DFT results

compound; symmetry; system; method; remark; result; lab value
VMnNi6; P4/mmm; -; r2SCAN meta-GGA; -; "reflectance (450 nm) 69 %; reflectance (550 nm) 68 %; reflectance (633 nm) 69 %; reflectance (650 nm) 68 %"; -
In2H2Te2SO11; C2/c; -; r2SCAN + spin-orbit coupling; -; r2SCAN gap with the coupling 4.18 eV; -
Ba3HfSn2O9; P-3m1; holes in the valence band; HSE06 + spin-orbit coupling; -; "Seebeck coefficient at 600 K (doping 1e+18 per cm³) 797 μV/K; Seebeck coefficient at 600 K (doping 1e+19 per cm³) 598 μV/K; Seebeck coefficient at 600 K (doping 1e+20 per cm³) 400 μV/K; Seebeck coefficient at 600 K (doping 1e+21 per cm³) 203 μV/K"; -
Y3Si6N11; P4bm; -; G0W0@r2SCAN; -; calculated excess of the least direct gap over the band gap by G0W0, before the exciton 0.06 eV; -
Zr3Ti2Co3; Cmcm; -; r2SCAN meta-GGA; -; "mean Bader basin volume (Zr) 16.3 Å³; mean Bader basin volume (Ti) 11.8 Å³; mean Bader basin volume (Co) 20.0 Å³"; -
Mg2In2Se5; P-3m1; Se_In; HSE06 hybrid DFT; -; "transition level above valence band (+1/0) 0.39 eV; transition level below conduction band (+1/0) 1.06 eV; transition level above valence band (0/-1) 0.61 eV; transition level below conduction band (0/-1) 0.83 eV"; -
Si (100)–Zr5Si3 interface, with Ca segregation; -; -; r2SCAN with HSE06 band edges; this method failed its lab check; "electron barrier 0.19 eV; hole barrier 0.93 eV"; -
hcp Re; P63/mmc; -; DFT (PBEsol); -; "elastic constant C33 717 GPa; elastic constant C44 173 GPa; elastic constant C66 183 GPa"; C33 717 GPa (hexagonal, single crystal, 293 K, ultrasonic), C44 162.5 GPa (single crystal, 300 K), C66 171.4 GPa (hexagonal, single crystal, 298 K)
MoWFe2As4; Pm; -; vdW-DF2; -; "density of states within about 0.2 eV of the Fermi level 0.627 states/eV per atom; spin polarisation near the Fermi level -42.72 %; largest spin moment on one atom 1.873 μB"; -
Ti4GeN2S; P-6m2; -; r2SCAN meta-GGA; -; "absorption of a small sphere in water (400 to 700 nm) 19 μm²/μm³; absorption of a small sphere in water (700 to 1350 nm) 5.2 μm²/μm³"; -
BaAlH5; Pna21; -; r2SCAN meta-GGA; -; "elastic constant (C44) 23.7 GPa; elastic constant (C55) 35.7 GPa; elastic constant (C66) 28.9 GPa"; -
B8O; Cm; -; r2SCAN meta-GGA; -; "rms displacement at 298 K (B, a) 0.056 Å; rms displacement at 298 K (B, b) 0.056 Å; rms displacement at 298 K (B, c) 0.056 Å; rms displacement at 298 K (O, a) 0.066 Å; rms displacement at 298 K (O, b) 0.047 Å; rms displacement at 298 K (O, c) 0.047 Å"; -
Ta3Sn; Pm-3n; -1.2% biaxial strain in the (001) plane; HSE12s; -; volume 18 Å³/atom; unstrained Ta3Sn (Pm-3n): volume 18.36 Å³/atom (diffraction)
Rb3ReO5; P2/c; -; r2SCAN0; -; volume 22 Å³/atom; -
KSrLaTi2ReO9; P3c1; -; r2SCAN+U; -; "shear modulus 98 GPa; Young's modulus 251 GPa"; -
UO3; P212121; -; G0W0@r2SCAN (with r2SCAN's spin-orbit coupling added); -; "calculated least direct gap by G0W0 with spin-orbit coupling 3.91 eV; calculated excess of the least direct gap over the band gap by G0W0 with spin-orbit coupling 0.00 eV"; -
Sc3NiCu2Zn3; P-62m; -; r2SCAN meta-GGA; -; "unscreened plasma energy of free electrons 4.43 eV; least unscreened plasma energy over polarisations 3.84 eV; lowest plasmon 13.19 eV; plasmonic quality −ε1/ε2 at 633 nm 0.03; sunlight absorbed by an opaque piece 36 %; daylight through a 10 nm film 24 %"; -
Ag5Ga3; Immm; -; r2SCAN meta-GGA; -; "plasma frequency 6.58 eV; rms Fermi velocity 11.6 ×10⁵ m/s; resistivity times mean free path 13.9 ×10⁻¹⁶ Ω m²; lowest plasma frequency 5.63 eV; highest plasma frequency 7.52 eV; resistivity times mean free path along best axis 11.7 ×10⁻¹⁶ Ω m²"; -
Pnma Ca3AsN(100) on I41/amd ScVO4(101); -; -; r2SCAN+rVV10 with HSE06 band edges; -; "valence offset (film less substrate) 3.91 eV; conduction offset (film less substrate) 1.40 eV"; -
TaCoSe5; Cmcm; +2.25% [100] uniaxial strain, lateral dimensions fixed; HISS; -; density of states within about 0.4 eV of the Fermi level 0.330 states/eV per atom; -
RbK2CoO4; I-42m; -; r2SCAN + spin-orbit coupling; -; orbital moments (spins along a, O) 0.003 μB; -
Hf2Zn2GeSi; Pmn21; (102) surface; r2SCAN meta-GGA; -; surface energy 1.5 J/m2; -
La4NiCu3; Pmm2; -; r2SCAN meta-GGA; -; "energy above hull 18 meV/atom; cohesive energy 4.18 eV/atom; density 6.84 g/cm³"; -
V8Ru; I4/mmm; -; r2SCAN meta-GGA; metallic, and in good metals electrons carry most of the heat; "bulk over shear modulus 4.71; longitudinal sound speed 6.19 km/s; transverse sound speed 2.52 km/s; mean sound speed 2.85 km/s; Debye temperature 359 K; minimum lattice thermal conductivity 1.1 W/(m K)"; -
ZnBeSe2; Pmn21; -; r2SCAN meta-GGA; -; "highest phonon frequency 538 cm-1; highest longitudinal phonon frequency at gamma 538 cm-1; mean phonon frequency 233 cm-1; Debye temperature of the mean phonon frequency 448 K; widest phonon gap 147 cm-1; zero point energy 43.4 meV/atom"; -
Tl2AgBrCl3; Amm2; -; HSE06 hybrid DFT; -; "sizes of the largest moments within atomic spheres (Ag) 0.36 μB; sizes of the largest moments within atomic spheres (Br) 0.15 μB; sizes of the largest moments within atomic spheres (Cl) 0.12 μB"; -
SrMgGaSn2; I-4m2; -; r2SCAN meta-GGA; -; "permittivity at 633 nm (ε1) 2.2; permittivity at 633 nm (ε2) 24"; -
SrWON2; P1; S on N's site, site 1a at 0.26 0.71 0.74; HSE06 hybrid DFT; -; "transition level above valence band (+1/-1) 1.24 eV; transition level below conduction band (+1/-1) 0.17 eV"; -
VNi4Ga3; P4/mmm; -; r2SCAN meta-GGA; -; "plasma frequency 4.49 eV; rms Fermi velocity 4.13 ×10⁵ m/s; resistivity times mean free path 10.8 ×10⁻¹⁶ Ω m²; lowest plasma frequency 3.45 eV; highest plasma frequency 4.93 eV; resistivity times mean free path along best axis 8.93 ×10⁻¹⁶ Ω m²"; -
Li4Ca2MgSi2N6; C2/m; -; r2SCAN meta-GGA; -; calculated band gap 3.8 eV; -
ZnSnAsP; Cc; -; r2SCAN meta-GGA; -; "mean phonon frequency (Zn) 147 cm-1; mean phonon frequency (Sn) 137 cm-1; mean phonon frequency (As) 176 cm-1; mean phonon frequency (P) 292 cm-1"; -
hexagonal Cr2N; -; -2.4% [0001] uniaxial strain, lateral dimensions fixed; r2SCAN meta-GGA; -; "mean distance to the nearest neighbour 1.900 Å; shortest distance from Cr to its first shell of neighbours 1.894 Å; longest distance from Cr to its first shell of neighbours 1.922 Å"; -